Calculated properties

Calculations on Na2SrGe [Fm-3m] with r2SCANh yield a calculated band gap of 0.45 eV.

Calculations on NaScBi₂O₆ [R3, No. 146] (+3% biaxial (0001) strain at constant perpendicular cell length) with HSE06 yield a calculated band gap of 1.51 eV.

With HSE06, we obtain for Cs3SiTe3 [C2/m] a calculated band gap of 2.50 eV.

With r2SCAN, we obtain for L12 YPt3 [Pm-3m] a calculated band gap of 0.00 eV.

With HSE06, we obtain for ordered Sr₂Al₀.₅Ga₁.₅O₅ [Fmm2, No. 42] (cell parameters taken from Ca₄AlGa₃O₁₀) a calculated band gap of 4.44 eV.

Calculations on ZnSnTeO6 [P321] with HSE06 yield a calculated band gap of 3.42 eV.

Calculations on triclinic perovskite bismuth nickelate with r2SCAN+U yield a calculated band gap of 0.89 eV. As measured, it has a band gap of 1.1 eV (triclinic distorted perovskite, powder, soft X-ray emission and absorption).

Calculations on MgIn₂Se₂S₂ [R-3m, No. 166] with HSE06 yield a calculated band gap of 2.13 eV.

With LAK, we obtain for Ti₂NbSb [Ama2, No. 40] a calculated band gap of 0.00 eV.

Calculations on Ba₂PdUO₆ [C2/m, No. 12] with HSE06 yield a calculated band gap of 2.81 eV.

With AK13, we obtain for ordered Sc₀.₅In₀.₂₅Ga₀.₂₅N [Amm2, No. 38] a calculated band gap of 2.32 eV.

Calculations on Hf₂CP [P6₃/mmc, No. 194] with r2SCAN yield a calculated band gap of 0.00 eV.

Calculations on a random alloy of Ni0.5Mg0.5WO4 [P2/c] with HSE06 yield a calculated band gap of 4.31 eV.

Calculations on GeSi₃C₃Sn [P3m1, No. 156] (-1% uniaxial deformation along [0001]) with M06-SX yield a calculated band gap of 0.00 eV.

Calculations on MgSc2Rh [P4mm] (at 6 GPa) with HSE06 yield a calculated band gap of 0.00 eV.

Calculations on zinc-blende boron nitride with HSE06 yield a calculated band gap of 5.79 eV. In experiments on it, the band gap is 6.4 eV (zincblende, 300 K, indirect).